Computed values

Task: estimate the the study of doping limits (r²SCAN+rVV10, against HSE06's band edges) result for AgCdGaTe3 in #8.
Answer: E_CBM − E_pin for n-type doping 0.157 eV and lowest Fermi level attainable by p-type doping, referenced to the VBM -0.05 eV

Q: What does DFT-r2SCAN give for YAl in Cmcm?
A: The Curie temperature T_C is 74 K, the mean-field critical temperature is 83 K, the Curie–Weiss temperature is 83 K and the energy width of the spin-wave spectrum is 189 meV.

Q: What does r²SCAN+rVV10 give for Ni2O(SO4)2·9H2O in P1?
A: The D_calc is 2.43 g cm⁻³.

Q: What does r²SCAN+rVV10 give for the Mo (110)/rock salt-structured HfN (001) interface?
A: The ideal work of separation is 3.69 J/m2, the work of adhesion (capped at twice the metal surface energy) is 3.69 J/m2, the contact angle (CA) is 84.6 ° and the vertical distance across the interface is 2.32 angstrom.

Task: estimate the DFT-r2SCAN result for Ni2GaSe2S in #9.
Answer: maximum sphere-projected spin moment 1.05 Bohr magnetons, avg. spin splitting (VBM − 1 eV to VBM) 0.032 eV, average spin splitting within 1 eV above the conduction band minimum 0.029 eV, max. current spin polarization P_max 25 % and energy of the most stable non-altermagnetic spin configuration with respect to the most stable altermagnetic one 3.6 meV per magnetic atom

Task: estimate the DFT-r2SCAN result for Ba2GaNbO6 in #225.
Answer: conduction-band effective mass 1.80 m_e

Task: estimate the DFT-HSE06 result for Pb7ZnTi8O24 in Pm-3m.
Answer: net magnetic moment μ 0.00 μB/atom

Q: What does DFT-HSE06 give for hexagonal FeGe (uniaxially strained by -2.4% along [1-100])?
A: The average volume per atom is 15.4 Å^3/atom.
When unstrained FeGe (P213) is measured, the volume is 12.89 Å³/atom (diffraction).

Q: What does MACE-MPA-0 (machine-learned potential) give for Ru6In5Sn in Cmmm (-2% biaxial strain in the (001) plane)?
A: The total energy per atom referenced to zero strain is 10.20 meV atom⁻¹ and the ⟨σ_∥⟩ (tension positive) is -4.812 GPa.

Task: estimate the DFT-r2SCAN result for Sc3Pd2Zn in #123.
Answer: a 3.330 angstrom, length of lattice vector c 9.773 angstrom, D_calc 6.330 g cm⁻³ and mean nearest-neighbour distance 2.854 angstrom

Task: estimate the r²SCAN+rVV10 result for the Ta (111)/ML antimonene junction (remark: the sheet didn't stay whole).
Answer: energy per unit area to separate the interface into unrelaxed slabs 4.91 J/m2, out-of-plane spacing between the 2D layer and the electrode 1.12 angstrom, work function Φ of the contact 3.94 eV and vacuum-level shift ΔE_vac upon sheet adsorption 0.668 eV

Task: estimate the r²SCAN shifted to the HSE06 gap result for Na2AmO2(BO3) in #63.
Answer: computed optical absorption onset relative to E_g 0.04 eV, threshold energy for direct absorption of 10 per micrometer 2.69 eV, direct absorption coefficient at 589 nm 0.00 per μm and η_max of an ideal 0.5 μm thick solar cell (direct transitions only) 8.1 %

Q: What does DFT-r2SCAN give for Nb7Fe3B8 in #191?
A: The L* is 77, the CIE a* is 0.00, the b* value is 2 and the C* (CIELAB color) is 2.

Task: estimate the GW (G0W0 from r²SCAN) result for Na2PbP2O7 in P-1.
Answer: computed E_gap 7.02 eV

Task: estimate the DFT-HSE06 result for YHf3N4 in #194.
Answer: computed E_gap 0.00 eV

Task: estimate the r²SCAN+rVV10 with HSE06 band edges result for a sulfur vacancy defect in Sb2S3 in #2 (2i site, fractional coordinates 0.28, 0.43, 0.61, growth regime where this defect forms most readily) (remark: further charges may be stable; From another starting structure this defect rearranged the whole cell, so a lower form exists, its energies are upper limits, and its levels may be wrong).
Answer: E_form at the VBM (q = +2) -0.34 eV, E_form at the VBM (q = +1) 0.25 eV, E_form at the VBM (q = 0) 0.68 eV, E_form at the VBM (q = -1) 2.93 eV and E_form at the VBM (q = -2) 5.21 eV

Q: What does DFT-r2SCAN give for HfMoSi in #62?
A: The unscreened free-carrier plasma energy ħω_p is 3.08 eV, the unscreened plasma energy (minimum over polarisation directions) is 2.81 eV, the lowest plasmon frequency is 20.93 eV, the absorptance averaged over the solar spectrum in the opaque limit is 45 %, the T_lum (film thickness 10 nm) is 19 % and the energy width ΔE of the hyperbolic window is 0.00 eV.

Q: What does DFT-r2SCAN give for Ba2ScGeO6 in #225?
A: The bulk elastic modulus is 154 GPa.

Q: What does DFT-r2SCAN give for Ta2O5 in #62?
A: The E_form is -3.02 eV atom⁻¹.
In experiments on Ta2O5 (phase not stated), the formation enthalpy is -489 kcal/mol (298 K).

Task: estimate the DFT-r2SCAN result for NbOF2 in P4/mmm.
Answer: average volume per atom 16.0 Å^3/atom

Q: What does DFT-HSE06 give for Ca2SnI6 in #162?
A: The computed minimum direct band gap is 3.46 eV, the computed energy gap including spin-orbit interaction is 3.25 eV and the computed lowest direct energy gap with spin–orbit effects is 3.25 eV.

Q: What does DFT-r2SCAN give for Tl6RuO6 in #148?
A: The unscreened plasma frequency is 1.32 eV, the √⟨v_F²⟩ is 2.68 ×10⁵ m/s, the bulk resistivity × electron mean free path is 77.7 ×10⁻¹⁶ Ω m², the lowest Drude plasma frequency is 1.32 eV, the ħω_p (max) is 1.34 eV and the product of bulk resistivity and mean free path (ρ_0λ) along the optimal axis is 77.7 ×10⁻¹⁶ Ω m².

Task: estimate the r²SCAN+rVV10 result for Na2TlAg3Br6 in #12.
Answer: minimum Ag–Br interatomic distance 2.79 angstrom, minimum Na–Br interatomic distance 2.94 angstrom and minimum Tl–Br interatomic distance 3.16 angstrom

Task: estimate the DFT-r2SCAN result for HfTaNi2Al2 in #36.
Answer: net magnetic moment μ 0.23 μB/atom

Task: estimate the r²SCAN + SOC result for Ag5Mn2F12 in C2/m.
Answer: spin magnetization 0.30 T

Task: estimate the AM05 result for anatase TiO2 in #141 (shear strain of +4.5% between the [100] and [001] directions).
Answer: total energy per atom referenced to zero strain 2.717 meV atom⁻¹ and shear stress 1.753 GPa

Task: estimate the DFT-HSE06 result for a zinc vacancy defect in HgZn2Te3 in #9 (4a site at (0.0, 0.25, 0.5)) (remark: further charges may be stable).
Answer: (2+/−) level relative to the valence band maximum 0.07 eV, (2+/−) level's depth below the conduction band minimum 1.37 eV, (−/2−) level relative to the valence band maximum 0.11 eV and (−/2−) level's depth below the conduction band minimum 1.33 eV

Q: What does DFT-r2SCAN give for Ce2(CN2)NCl in #65 (for T = 300 K)?
A: The ω at 50% κ_ph accumulation is 58 1/cm and the ω at 90% κ_ph accumulation is 157 1/cm.

Q: What does r²SCAN with HSE06 band edges give for an oxygen vacancy defect in YBiO4 in #13 (4g, (x, y, z) = (0.25, 0.45, 0.98), μ_i fixed by the compound's decomposition phases)?
A: The defect formation energy E^f for a mid-gap Fermi level is -0.02 eV.

Q: What does DFT-r2SCAN give for Cs3SrBiZrTe3 in #14?
A: The average volume per atom is 48.4 Å^3/atom.

Q: What does DFT-r2SCAN give for Ag2CO3 in P21/m?
A: The minimum C–O interatomic distance is 1.28 angstrom and the minimum Ag–O interatomic distance is 2.22 angstrom.

Task: estimate the r²SCAN+rVV10 result for MgCN2 (11-20) (R-3m) on a GeSe (100) (Pnma) substrate.
Answer: ideal work of separation 0.35 J/m2, shortest interatomic distance across the interface 2.67 angstrom and interfacial dipole energy -0.11 eV